Computed values

r²SCAN run on SrAg2InGe in Imm2 finished: electrons per atom (filled shells, Ge 4s) = 1.5, band centre from the Fermi level (filled shells, Ge 4s) = -8.46 eV, electrons per atom (filled shells, Ge 4p) = 3.5, band centre from the Fermi level (filled shells, Ge 4p) = -2.49 eV
r²SCAN+U run on orthorhombic Mg2O3V in Immm, No. 71, for T = 600 K finished: frequency below which heat is carried (50%) = 139 cm-1, frequency below which heat is carried (90%) = 325 cm-1
r²SCAN+rVV10 run on Cs2CaCu2Cl6 in C2/m finished: hole mass (along b) = 4.1 m_e, hole mass (along a) = 6.0 m_e, hole mass (normal to the ab plane) = 29 m_e
r²SCAN run on cubic Mn2Ta in Fd-3m, No. 227 finished: volume = 13.8 Å³/atom [measured: Mn2Ta (P63/mmc): volume 13.26 Å³/atom (diffraction)]
r²SCAN run on Co2FeGa in P4/mmm finished: elastic constant (C11) = 276 GPa, elastic constant (C12) = 147 GPa, elastic constant (C13) = 131 GPa, elastic constant (C33) = 294 GPa, elastic constant (C44) = 128 GPa, elastic constant (C66) = 146 GPa
r²SCAN with spin–orbit coupling run on tetragonal AlO6SbZr in P42nm, No. 102, negative charge carriers (e⁻) finished: Seebeck coefficient at 300 K (doping 1e+18 per cm³) = -501 μV/K, Seebeck coefficient at 300 K (doping 1e+19 per cm³) = -305 μV/K, Seebeck coefficient at 300 K (doping 1e+20 per cm³) = -131 μV/K, Seebeck coefficient at 300 K (doping 1e+21 per cm³) = -42 μV/K
r²SCAN run on monoclinic Nb2Ta3V in C2/m, No. 12 finished: computed band gap with spin-orbit coupling = 0.00 eV
r²SCAN+rVV10 run on monoclinic BaBr6Pa in C2/m, No. 12 finished: mean Bader basin volume (Ba) = 29.3 Å³, mean Bader basin volume (Pa) = 20.7 Å³, mean Bader basin volume (Br) = 41.9 Å³
GGA-PBEsol run on AgAlTe2 in I-42d finished: lattice constant a = 6.284 Å, lattice constant c = 12.102 Å [measured: a = 6.309, c = 11.85 Å (chalcopyrite, 298 K)]
r²SCAN+rVV10 run on F-43m gallium arsenide (110) grown on Fm-3m calcium selenide (100), fit 2 finished: work of separation = 0.547 J/m², shortest distance across = 2.69 Å, interface dipole = 1.25 eV
r²SCAN+rVV10 run on Cu2CdSiSe4 in Pmn21 finished: largest acousto-optic figure of merit for longitudinal sound = 20.42 10⁻¹⁵ s³/kg, largest Brillouin figure n⁷p²/ρv = 120.6 10⁻⁹ m² s/kg, change of the mean refractive index with pressure = -5.62 10⁻³ per GPa, largest stress-optic coefficient = 34.8 per TPa
r²SCAN+rVV10 run on P42/mnm V8N(110) grown on Fm-3m nickel oxide (100) finished: shortest distance across = 1.88 Å, interface dipole = 0.20 eV